Calculated properties

formula & symmetry & system & measured & theory & remark & result \\
\hline
AgPtBr2F4 & C2/m & - & - & r2SCAN & - & interband ε2 at 0.5 eV 10; interband ε2 at 0.75 eV 2.8; interband ε2 at 1 eV 0.52; interband ε2 at 1.25 eV 0.25; interband ε2 at 1.5 eV 1.2; interband ε2 at 2 eV 2.7 \\
IrSbS & P21/c & - & - & r2SCAN shifted to the HSE06 gap & - & principal refractive index at 589 nm (axis inclined 44° to c) 4.19; refractive index nb at 589 nm 4.41; RI at 589 nm (vibration direction 30° from a) 4.45 \\
P63/mmc Zr(0001) on Pna21 BiInO3(100) & - & - & - & r2SCAN+rVV10 with HSE06 band edges & this method failed a lab check: a barrier's change between two metals on one substrate & hole barrier height 2.49 eV \\
BaSrMnWO6 & F-43m & - & - & HSE06 & - & calculated band gap 3.03 eV \\
MgZnGeS4 & I-4 & - & - & PBEsol & - & direction-averaged optical dielectric constant 5.812; static refractive index n(0) averaged over directions 2.411; birefringence Δn (ne − no) 0.093 \\
Pd3Te4 & R-3m & - & - & optB86b-vdW & - & density ρ 8.40 g cm⁻³; energy relative to competing phases 24 meV per atom; electronic DOS g(EF) 0.41 per eV per atom \\
Ba6SbS2Br3 & C2/m & - & - & r2SCAN+rVV10 & - & Ba–S nearest-neighbor distance 3.16 angstrom; Ba–Br nearest-neighbor distance 3.31 angstrom; Ba–Sb nearest-neighbor distance 3.31 angstrom \\
amorphous Si69Zr16Al15 oxide & - & - & - & r2SCAN+rVV10 & a learned potential made the glass & average Z*(Al) 2.81 e; average Z*(O) -1.78 e; average Z*(Si) 3.34 e; average Z*(Zr) 4.30 e \\
V3NiRh4 & Pmma & - & - & r2SCAN & - & V–Rh nearest-neighbor distance 2.52 angstrom; Ni–Rh nearest-neighbor distance 2.58 angstrom \\
Cs2Zn5(HPO4)6·4H2O & P-1 & - & - & r2SCAN+rVV10 & - & hole effective mass at 23° from the c* axis 20 m₀; hole band mass in a direction inclined at 22° to [100] 24 m₀; hole effective mass at 22° from the normal to the ac plane 42 m₀ \\
Na3Sr2SbO6 & C2/m & - & - & r2SCAN & - & me* 0.41 m₀ \\
CaCdO2 & P4/nmm & - & Cd0.5Ca0.5O (alloy, Fm-3m): optical gap = 2.83 eV & HSE06 & - & calculated band gap 2.48 eV \\
LaCu2Sb2O4S2 & I4/mmm & - & - & r2SCAN+rVV10 & - & bulk modulus B 75 GPa \\
CsLiFeS2 & Cmme & FM configuration & - & WC & - & net magnetization 0.80 μB per atom \\
BaMg2Zn9 & R-3m & - & - & r2SCAN & metallic, and in good metals electrons carry most of the heat & K/G 1.89; vl 4.28 km/s; transverse elastic wave velocity vt 2.38 km/s; average sound speed v_avg 2.65 km/s; characteristic Debye temperature Θ 303 K; minimum lattice thermal conductivity 0.74 W/m-K \\
Cr & Pm-3n & substitutional sodium atom (NaCr) (12-fold site), 1 out of 32 & - & HISS & doubtful: the cell isn't fully relaxed & mean density of states in a window of roughly ±0.4 eV centred on EF 0.460 states/eV per atom \\
ZnPSe2S & P-1 & - & - & MACE-MPA-0+D3(BJ) (machine-learned potential) & - & ΔHf -0.38 eV/atom \\
Ca2LaSbO6 & P21/c & - & - & r2SCAN shifted to the HSE06 gap & - & threshold energy for direct absorption of 1 per micrometer 5.96 eV; calculated excess of the optical onset over the energy gap 0.61 eV; threshold energy for direct absorption of 10 per micrometer 6.40 eV; linear absorption coefficient (direct transitions, 589 nm) 0.00 per μm; ideal solar cell efficiency η (thickness L = 0.5 μm, direct absorption) 0.0 % \\
CsLi(NH2)2 & P6222 & conduction electrons & - & r2SCAN with spin–orbit coupling & - & thermoelectric power at 600 K and a carrier density of 1e+18 cm⁻³ -487 μV/K; thermoelectric power at 600 K and a carrier density of 1e+19 cm⁻³ -292 μV/K; thermoelectric power at 600 K and a carrier density of 1e+20 cm⁻³ -121 μV/K \\
monoclinic SiP2O7 (1 0 0) & P21/c & terminated by 2 O over O and O, from the bulk band edges & - & HSE06 & - & E_vac − E_CBM 2.02 eV \\
K2SeO4 & Pnma & - & - & r2SCAN & has imaginary modes & wavenumber of the most imaginary phonon mode -22 cm-1; ω_max 928 cm-1; highest LO phonon frequency at Γ 928 cm-1 \\
TbHg(110) [Pm-3m] on top of AlP(110) [F-43m] & - & - & - & r2SCAN+rVV10 & - & minimum interfacial distance 2.88 angstrom; interface dipole Δ -0.94 eV \\
C10H12ClCuNO4 & P-1 & - & - & r2SCAN+rVV10 & - & energy above the convex hull 219 meV per atom; cohesive energy (E_coh) 4.74 eV/atom; density ρ 1.86 g cm⁻³ \\
Ti3Sn & Pm-3m & substitutional lithium impurity at the tin site (LiSn), 1 out of 8 & - & HSE06 & - & substitutional energy 2.65 eV \\
LaCu & Cmcm & NM calculation & - & r2SCAN & - & cell volume per atom 24.8 A^3/atom \\
Na5Li3Ti5O14 & P1 & - & - & r2SCAN shifted to the HSE06 gap & - & 589 nm refractive index along an indicatrix axis inclined at 42° to b 1.93; principal refractive index at 589 nm (axis inclined 42° to c) 2.08; refractive index (589 nm, nearly ⊥ bc plane) 2.09 \\
CsTlGeBr2Cl2 & I4mm & - & - & r2SCAN+rVV10 & - & main component Vzz of the EFG tensor at Cs 0.56 ×10²¹ V/m²; asymmetry parameter η of the Cs EFG tensor 0.00; Cs quadrupolar coupling magnitude 0.046 MHz; maximum cesium nuclear quadrupole resonance (NQR) frequency 0.010 MHz; main component Vzz of the EFG tensor at Tl -11.2 ×10²¹ V/m²; asymmetry parameter η of the Tl EFG tensor 0.00 \\
CsKPtF6 & P-31c & - & - & HSE06 & - & calculated smallest direct band-gap energy Eg,dir 5.15 eV; calculated energy gap including spin-orbit interaction 4.83 eV; calculated smallest same-k valence-to-conduction gap with SOC 4.83 eV \\
Rb2CdZnP2 & P-6m2 & - & - & BEEF-vdW & without LO-TO splitting & highest optical phonon frequency at Γ 285 cm-1 \\
spinel LiTi2O4 & - & - & - & PBEsol & - & ΔHf -2.94 eV/atom \\
MgCoF4 & I41md & - & - & HSE06 & - & calculated smallest direct band-gap energy Eg,dir 5.23 eV \\
LuAl & Pm-3m & - & - & HSE06 & - & cell volume per atom 22.0 A^3/atom \\